MgPdPt4As in P4/mmm by DFT (r2SCAN) => C_abs/V of a small sphere in water (400–700 nm) 12 μm²/μm³, C_abs/V of a small sphere in water (700–1350 nm) 3.5 μm²/μm³
CMo2NRuV in Imm2 by MVS (remark: doubtful: the cells may differ in a second way, such as a distortion that only some of them made, so their differences needn't come from the stated change) => electronic DOS in a window of about ±0.4 eV centered on the Fermi energy 0.576 states/eV per atom
BN, O migration by the vacancy mechanism, hexagonal, on N's site, paired with a vacancy of N, charge +2 by RPA+ on HSE06's orbitals (remark: The guest and the vacancy have formal charges of one sign, so they may repel, and be kept together only by the definition; At the highest saddle the closed shell isn't the lowest electronic state; this method missed its lab check) => (0 0 1) in-plane migration barrier 6.05 eV
ordered FeGa0.25Al0.75 in Im-3m, u: 7.4, j: 0.92, double counting: fixed, bands: pbesol, kelvin: 600 by PBEsol+DMFT at 600 K with U = 7.4 eV, J = 0.92 eV and a fixed double counting => minimum of the magnetic-ion character at the VBM and at the CBM (DMFT, 0 if gapless or if the gap is set by a wide band) 0.00 %
BaGeO6Te in P312, interstitial tellurium (Te_{i}), at the defect's most favorable μ limit by r2SCAN with HSE06 band edges => defect formation energy E^f for a mid-gap Fermi level 3.63 eV
FeTa5 (110) in P4/mmm, thickness t = 6.7 Å by PBEsol+DMFT => largest paramagnetic-state d-shell local moment at long times 0.812 μB, maximum equal-time d-shell moment 1.891 μB, quasiparticle mass enhancement factor m*/mb 1.156
GaP/AlGaP (Al content 68.75%) heterojunction, strained to GaP (001) by HSE06 with spin–orbit coupling => conduction band offset (Al0.6875Ga0.3125P relative to GaP) -0.418 eV, valence band offset (GaP relative to Al0.6875Ga0.3125P) 0.402 eV, computed energy gap of GaP 2.218 eV, computed energy gap of Al0.6875Ga0.3125P 2.203 eV
MnLi2SiTe4 in I-42m, on the lattice of MgLi2SiTe4 by DFT (PBEsol) => electron effective mass m* 1.01 m₀
3R-MoTe2, p-type conduction by r2SCAN with spin–orbit coupling (remark: The undoped crystal's own electrons and holes change the coefficient by 10 μV/K or more up to 10¹⁹ per cm³ at 900 K, and the second set's often at heavier doping and lower temperature too. Those values hang on the gap, and on giving electrons and holes the same relaxation time. r2SCAN usually makes a gap too narrow. HSE06 gives these bands a gap of 1.18 eV) => S (600 K, doping 1e+18 cm⁻³) 690 μV K⁻¹, S (600 K, doping 1e+19 cm⁻³) 497 μV K⁻¹, S (600 K, doping 1e+20 cm⁻³) 302 μV K⁻¹, S (600 K, doping 1e+21 cm⁻³) 132 μV K⁻¹
hP12-B2W in P6_3/mmc by vdW-DF2 => aggregate shear modulus 189 GPa, polycrystalline Young's modulus E 465 GPa, effective isotropic Poisson ratio 0.231, stiffness matrix element C11 537 GPa, stiffness matrix element C12 130 GPa, stiffness matrix element C13 178 GPa
BaBi2O4 (001) in C2/m, top layer O, then BaBi by r2SCAN+rVV10 => surface energy γ 0.34 J m-2
Pd4SrZn8 in I4/mmm by DFT (r2SCAN) => Bader volume averaged over Sr sites 17.5 Å3, Bader volume averaged over Pd sites 18.8 Å3, Bader volume averaged over Zn sites 14.7 Å3
BTb in R-3m by r2SCAN+rVV10 (remark: 4f moments left out; the magnetic order is undecided) => max. atomic moment 0.02 μB, spontaneous magnetization 0.03 T, absolute spin polarisation at the Fermi level 4 %
Hf2O7Sc2 in C2/m by hybrid DFT (HSE06) => high-frequency dielectric constant ε∞ 3.50, RI 1.87, optical birefringence 0.062, sub-bandgap reflectance 0.092, electronic polarisability 17.3 Å³ per formula unit
O5Sr2Ti2 in C2/m by r2SCAN+U => maximum integrated spin magnetization within an atomic sphere 0.49 μB
Bi4In3Mg2 in C2/m by r2SCAN+rVV10 (remark: elastically unstable) => single-crystal elastic constant C46 5.6 GPa
Y2InGe2 in P4/mbm by optB86b-vdW => density ρ 6.45 g/cc, E_hull (compound itself excluded from the hull) 7 meV atom⁻¹, DOS(EF) 0.47 per eV per atom
high-temperature Ge3Ru2 by revPBE => volume per atom 15.8 Å^3/atom [expt.: volume 14.76 Å³/atom (diffraction)]
MgGa2SiN4 in I-42m, (110) surface by band alignment in G0W0 (on r2SCAN's bands) (remark: from the mean of two faces 0.9 eV apart) => surface G₀W₀ ionization energy (IE) of the lowest-energy facet 7.27 eV, surface G0W0 electron affinity 2.61 eV
Ga7As2Sb5 in Cm, neutral Sb-on-Ga antisite (site 6 of 7), 42-atom cell, from the pure elements by MS-PBEl (remark: doubtful: it includes the strain energy of another functional's geometry) => energy of formation 1.55 eV
Al2CaIr2 in P4/mbm by DFT (r2SCAN) => Fermi-level DOS including spin-orbit effects 0.29 per eV per atom, spin-orbit-corrected cohesive energy E_coh 5.21 eV/atom
Ca3O12Ti4Y in Pm by DFT (r2SCAN) => spontaneous magnetization 0.050 T, spin polarization at the Fermi level 55 %
ErO4P in I4_1/amd by LAK => volume per atom 11.8 Å^3/atom [expt.: volume 11.73 Å³/atom (diffraction)]
C3Cd2N6Zn in C2/m, +1% (010) biaxial strain by DFT (r2SCAN) => lowest optical phonon frequency at Γ (imaginary shown as negative) 84.36 1/cm, mean electronic dielectric constant ε∞ 4.263, long-wavelength index of refraction (isotropic average) 2.065